Simulation summary

r2SCAN run on ε-titanium dihydride (I4/mmm, No. 139) finished: average volume per atom = 7.1 Å³ per atom [measured: volume 7.25 Å³/atom (diffraction)]
r2SCAN+U run on LiMnF4 (P42/mmc, No. 131) finished: E_form = -2.75 eV atom⁻¹
r2SCAN+D4 run on As2Se (Cmcm, No. 63) finished: volumetric mass density = 4.70 g/cm3, density of states at the Fermi energy = 0.02 per eV per atom
r2SCAN+rVV10 run on zinc blende lithium iodide (F-43m, No. 216) (remark: without LO-TO splitting) finished: ω_max(Γ) = 272 cm⁻¹ [measured: LiI (Fm-3m): highest zone-centre phonon 144 cm⁻¹ (film, far-infrared transmission)]
PBEsol run on delafossite ScCuO2 (R-3m, No. 166) (remark: without LO-TO splitting) finished: ω_max(Γ) = 693 cm⁻¹
PBE+D3 run on argutite (germanium oxide), 4 GPa finished: computed lowest direct band-gap energy E_dir = 1.618 eV [measured: GeO2 (rutile, P42/mnm) at ambient pressure: band gap 4.68 eV (10 K, optical absorption)]
HSE06 with spin-orbit coupling run on BaPtSe (P213) finished: proportion of conduction band edge spin polarization along one axis, HSE06 hybrid functional = 33 %, spin splitting at the bottom of the conduction band with the HSE06 hybrid functional = 5 meV, bandgap calculated using HSE06 with SOC = 0.78 eV, valence-band-edge spin splitting calculated with HSE06 = 142 meV, HSE06 k-linear spin-splitting coefficient at the CBM = 0.22 eV Å, HSE06 overall share of conduction-band-edge spins along a single axis = 33 %
r2SCAN run on CaSn(BO3)2 (R-3c, No. 167) finished: computed E_g = 4.69 eV
rev-vdW-DF2 run on PbHgTe2 (P3m1), sheet, 1 layer finished: cleavage energy = 0.28 J/m^2
HSEsol run on otavite (CdCO3) (R-3c) finished: computed E_g = 4.64 eV
r2SCAN+rVV10 run on LiBi2 (P4/mmm, No. 123) finished: E_form = -0.23 eV atom⁻¹
r2SCAN+D4 run on molybdic oxide (MoO3) (P21/c, No. 14) finished: minimum VB1–VB2 splitting over states near the VBM = 0.00 eV, hole effective mass in the lightest direction = 2.28 m0, highest hole effective mass in any crystal direction = 29.4 m0, vertical energy spacing from the valence band edge to the next band below = 0.10 eV, larger of the average electron and hole effective masses = 3.66 m0
PBEsol run on rock salt indium(III) antimonide (Fm-3m, No. 225) (remark: without LO-TO splitting) finished: ω_max(Γ) = 108 cm⁻¹ [measured: InSb (zinc blende, F-43m): highest zone-centre phonon 180 cm⁻¹ (Raman spectroscopy)]
PBEsol run on magnesium germanium nitride (MgGeN2) (R-3m, No. 166), under biaxial strain of -1.5% in the (0001) plane finished: average volume per atom = 9.2 Å³ per atom
HSE (33% exact exchange) defect energies in mass action run on GaSb, doped with 10^18.93 cm⁻³ Cd, grown at 520 °C with anion share 0.5 finished: log₁₀(p/cm⁻³) = 18.93, supersaturation Δμ = -0.294 eV
r2SCAN run on La2ReOs3 (P63/mmc, No. 194) finished: volumetric mass density = 14.86 g/cm3, E_hull (compound itself excluded from the hull) = 123 meV/atom, cohesive energy (E_coh) = 6.65 eV atom⁻¹, density of states at the Fermi energy = 1.12 per eV per atom
PBE+D3(BJ) run on 3R-MoSSe (R3m), sheet, 3 layers finished: cleavage energy = 0.64 J/m^2
r2SCAN run on Ba2MnNbO6 (I4/mmm, No. 139) finished: CO2 mass uptake (step 1) = 4.2 %
r2SCAN run on NaScSe2 (Fd-3m, No. 227) finished: average volume per atom = 22.7 Å³ per atom
SevenNet-0+D3(BJ) (machine-learned potential) run on arsenic(III) selenide (As2Se3) (P21/c, No. 14), freestanding sheet, thickness of 3 layers finished: cleavage energy = 0.45 J/m^2
r2SCAN run on PbSb2S4 (R-3m, No. 166) (remark: without LO-TO splitting) finished: ω_max(Γ) = 270 cm⁻¹
PET-OMAD-S (machine-learned potential) run on NbVN2 (P3m1, No. 156) finished: frequency of the lowest Γ-point optical mode (negative values denote imaginary frequencies) = 108.9 cm⁻¹
PBEsol, Reuss's bound at 300 K run on LiAg7 (Fm-3m, No. 225) finished: PBEsol-calculated K_Reuss at room temperature = 94 GPa
PBEsol run on InB3P4 (P-43m) finished: VRH shear modulus G = 77.76 GPa, aggregate Young's modulus Y (VRH) = 193.2 GPa, highest Γ-point phonon frequency of the simulation cell = 651.6 cm⁻¹, E_mix (ref. InP and BP, both F-43m) = 414.8 meV/atom, Poisson's ratio (Voigt–Reuss–Hill average) = 0.242, H_V (empirical estimate) = 11.74 GPa
MS2 run on zinc blende beryllium sulphide (F-43m, No. 216), ε_[111] = -1.5%, uniaxial finished: average volume per atom = 14.1 Å³ per atom
PW91 run on ordered CoNiGe0.5Si1.5 (Pm, No. 6) finished: electronic DOS in a window of about ±0.4 eV centered on the Fermi energy = 0.349 states/eV per atom
r2SCAN+U run on NaLiCrO3 (Fddd, No. 70) finished: volumetric mass density = 3.82 g/cm3, E_hull (compound itself excluded from the hull) = 62 meV/atom
PBE run on LiScAsH (P-6m2, No. 187) finished: computed E_g (direct) = 0.39 eV
r2SCAN run on Ca6Y2O9 (P-31m, No. 162) finished: E_form = -3.35 eV atom⁻¹
r2SCAN run on Ba4Ta2O9 (P321, No. 150), NSP calculation finished: average volume per atom = 16.7 Å³ per atom [measured: Ba4Ta2O9 (P63/m): volume 17.83 Å³/atom (diffraction)]
r2SCAN run on NaLi2CdTl2 (P4/mmm, No. 123) finished: phonon-limited resistivity at room temperature along the most conductive direction (r2SCAN) = 15.20 μΩ cm
PBEsol run on hcp zinc metal (P63/mmc, No. 194) finished: frequency of the lowest Γ-point optical mode (negative values denote imaginary frequencies) = 81.41 cm⁻¹